formula, space group, method, remark, result, experiment
CaLaAl3O7, P21, r2SCAN meta-GGA, -, "barrier height for polarisation switching, upper bound 85.3 meV per atom; polar well depth ΔE per atom (upper bound) 85.3 meV per atom; excess energy of the non-polar reference phase over the polar crystal 85.3 meV per atom", -
Pt(111) on WO3(−101) (monoclinic tungsten trioxide structure), -, r2SCAN+rVV10, -, interfacial separation 2.01 angstrom, -
BaSm2PdO5, P4/mbm, r2SCAN meta-GGA, -, volume 14.6 Å^3/atom, volume 14.52 Å³/atom (diffraction)
LaV3O9, C2221, r2SCAN meta-GGA, signs depend on the cell's orientation, SHG tensor component d14 -2.25 pm/V, -